Calculated properties

| Formula | Space group | System | Functional | Remark | Result | experiment |
|---|---|---|---|---|---|---|
| Zn4Ta2O9 | P-3c1, no. 165 | - | DFT-r2SCAN | - | total magnetic moment per atom 0.00 μB/atom | - |
| Ca2Pt2ZnAl | Ibam, no. 72 | - | DFT-r2SCAN | - | average QTAIM atomic volume of Ca 14.6 Å³; average QTAIM atomic volume of Pt 36.7 Å³; average QTAIM atomic volume of Zn 14.5 Å³; average QTAIM atomic volume of Al 7.3 Å³ | - |
| PdCuZn | P2_1/m, no. 11 | - | DFT-r2SCAN | - | intraband plasma frequency 7.40 eV; RMS Fermi velocity 9.10 ×10⁵ m/s; interconnect figure of merit ρλ 8.40 ×10⁻¹⁶ Ω m²; minimum plasma frequency 7.27 eV; largest principal plasma frequency 7.54 eV; resistivity–mean free path product along the best axis 7.99 ×10⁻¹⁶ Ω m² | - |
| RaFe2F7 | P-1, no. 2 | - | DFT-HSE06 | - | calculated E_gap 1.16 eV | - |
| CuCrF6 | P-1 | - | r2SCAN + spin-orbit coupling | - | orbital moment per Cu atom for M ∥ [1 −0.20 −0.96] 0.031 μ_B; orbital moment per Cr atom for M ∥ [1 −0.20 −0.96] -0.024 μ_B; orbital moment per Cu atom for M ∥ [1 0.64 0.71] 0.069 μ_B; orbital moment per Cr atom for M ∥ [1 0.64 0.71] -0.034 μ_B | - |
| KSc(SeO4)2 | C2/m, no. 12 | - | DFT-r2SCAN | - | volume 16.0 Å³/atom | - |
| Na2ThBr3Cl3 | P31m, no. 157 | - | r2SCAN+D3(BJ) | - | ΔHf -2.22 eV/atom | - |
| CuAgO2 | Pmna, no. 53 | - | MACE-MPA-0 (machine-learned potential) | - | ΔHf -0.48 eV/atom | - |
| MoCo4Pt | F-43m, no. 216 | - | DFT-r2SCAN | - | abs(m_spin) on Mo (SOC) 0.70 μ_B; abs(m_spin) on Co (SOC) 1.90 μ_B; net μ_spin (SOC) 6.42 μB per formula unit | - |
| Cu2SiTe3 | Imm2 | - | r2SCAN+rVV10 | - | volume 25.6 Å³/atom | - |
| Bi3(TeO6)(BO3) | P6_3, no. 173 | - | DFT-r2SCAN | without LO-TO splitting | maximum zone-center phonon frequency (no LO-TO splitting) 1280 1/cm | - |
| SrCaPtZn | Amm2, no. 38 | - | DFT-r2SCAN | - | average Bader charge of Sr 1.29 e; average Bader charge of Ca 1.34 e; average Bader charge of Pt -1.89 e; average Bader charge of Zn -0.74 e | - |
| NbCu2 | Immm | - | DFT-PBEsol | - | lowest zone-center optical phonon frequency (negative if imaginary) 126.1 1/cm | - |
| Pb2Cd3S4Se | R3m, no. 160 | - | PET-MAD-S 1.6 (machine-learned potential) | without LO-TO splitting | maximum zone-center phonon frequency (no LO-TO splitting) 290 1/cm | - |
| Sc4C2Se | Cmcm | - | DFT-r2SCAN | - | intraband plasma frequency 1.86 eV; RMS Fermi velocity 2.42 ×10⁵ m/s; interconnect figure of merit ρλ 36.5 ×10⁻¹⁶ Ω m²; minimum plasma frequency 1.43 eV; largest principal plasma frequency 2.46 eV; resistivity–mean free path product along the best axis 21.3 ×10⁻¹⁶ Ω m² | - |
| Pd2US4(001) slab | I4_1/a, no. 88 | half a layer of Pd termination above 2 S | DFT-r2SCAN | - | calculated band gap at the surface 0.35 eV | - |
| Zn2(O2)F4 | C2/m, no. 12 | - | r2SCAN+rVV10 | - | energy above the hull (EAH) 76 meV per atom; cohesive energy per atom 3.48 eV/atom; theoretical density 3.90 g/cm3 | - |
| CdZnSi2P4 | I-4, no. 82 | electron transport | r2SCAN + spin-orbit coupling | - | peak thermoelectric power factor per relaxation time at 300 K for a thermopower magnitude of 100 μV/K or more 11 ×10¹⁰ W/(m K² s) | - |
| ZrGeTe3 | Pnma, no. 62 | - | r2SCAN+rVV10 | - | principal EFG component Vzz at the Zr site -3.48 ×10²¹ V/m²; EFG asymmetry parameter η at the Zr site 0.41; absolute value of the nuclear quadrupole coupling constant of zirconium 14.8 MHz; highest Zr NQR frequency 4.31 MHz; principal EFG component Vzz at the Ge site -2.51 ×10²¹ V/m²; EFG asymmetry parameter η at the Ge site 0.75 | - |
| Ba2Gd(BO3)2Cl | P2_1/m, no. 11 | at 300 kelvin | DFT-r2SCAN | - | upper cut-off frequency enclosing 50% of the integrated spectral thermal conductivity κ(ω) for 100 nm grains 46 1/cm; upper cut-off frequency enclosing 90% of the integrated spectral thermal conductivity κ(ω) for 100 nm grains 252 1/cm | - |
| D022 NbPd3 | - | - | DFT-r2SCAN | - | volume 15.3 Å³/atom | volume = 15.01 Å³/atom (diffraction) |
| β-barium pentafluoroaluminate | - | interstitial H (H_{i}), at the chemical potential limit most favorable to the defect | r2SCAN with HSE06 band edges | - | formation energy in the +1 charge state with the Fermi level at the valence band maximum -3.59 eV; formation energy in the 0 charge state with the Fermi level at the valence band maximum 3.70 eV; formation energy in the -1 charge state with the Fermi level at the valence band maximum 9.44 eV | - |
| LaAgZn2 | Pnma | (001) surface, 15.3 Å film | DFT-r2SCAN | - | E_vac − EF 2.80 eV | - |
| CdIn2GeN4 | I-42m | at 600 K | DFT-r2SCAN | - | a-axis lattice thermal conductivity 16 W/(m K); lattice contribution to the b-axis thermal conductivity 16 W/(m K); lattice thermal conductivity along the c axis 14 W/(m K) | - |
| Ba2Ta6O15(TeO3)2 | C2/m, no. 12 | electron transport | HSE06 + spin-orbit coupling | - | 900 K Seebeck coefficient when doped to 1e+18 carriers per cubic centimeter -749 μV K⁻¹; 900 K Seebeck coefficient when doped to 1e+19 carriers per cubic centimeter -551 μV K⁻¹; 900 K Seebeck coefficient when doped to 1e+20 carriers per cubic centimeter -355 μV K⁻¹; 900 K Seebeck coefficient when doped to 1e+21 carriers per cubic centimeter -168 μV K⁻¹ | - |
| double perovskite lanthanum zinc titanate | - | Zn on the La site (Zn_{La}) | r2SCAN with HSE06 band edges | - | (1-/1+) thermodynamic transition level below the conduction band edge 4.13 eV | - |
| Ca6TiO8 | Fm-3m, no. 225 | - | DFT-r2SCAN | - | dE_g/dP 7.4 meV/GPa; calculated V(dE_g/dV) -0.86 eV; calculated volume deformation potential of the minimum direct band gap -0.86 eV; inverse volume compressibility 115 GPa | - |
| C9H8BrNO | P-1 | - | rVV10 | - | volume 10.0 Å³/atom | volume = 10.67 Å³/atom (298 K, diffraction) |
| α-quartz SiO2 | P3221 | As on Si's site next to P on Si's site | DFT-r2SCAN | the host may rearrange around As_Si–P_Si(0) | association energy (As_{Si}^{1-} + P_{Si}^{1+} → (As_{Si}-P_{Si})^{0}, positive = bound) 1.93 eV | - |
| ScAlSe3 | Pnma, no. 62 | - | r2SCAN+rVV10 | - | average QTAIM atomic volume of Sc 10.7 Å³; average QTAIM atomic volume of Al 6.2 Å³; average QTAIM atomic volume of Se 36.9 Å³ | - |
| Mn2CoSn | F-43m, no. 216 | uniaxially strained by +1.2% along [111] | DFT-PBEsol | doubtful | lowest zone-center optical phonon frequency (negative if imaginary) 184.6 1/cm | - |
| Ga4AsSb3 | P3m1, no. 156 | at the lattice parameters of In4AsSb3 | DFT-PBEsol | - | lowest zone-center optical phonon frequency (negative if imaginary) 38.09 1/cm | - |